Calculated properties

DFT-PBEsol predicts that LiCu2Si (space group Fm-3m) (compare: mixture) has a volume in PBEsol of 11.45 Å³ per atom and a formation energy in PBEsol of -0.252 eV per atom. As measured, LiCu2Si (Fm-3m) has a volume of 12.04 Å³/atom (diffraction).
DFT-PBEsol predicts that monoclinic OSc₃Zr (space group Cm) (compare: mixture) has a volume in PBEsol of 18.45 Å³ per atom, a formation energy in PBEsol of -1.222 eV per atom and a largest moment on an atom in PBEsol of 0.00 μB.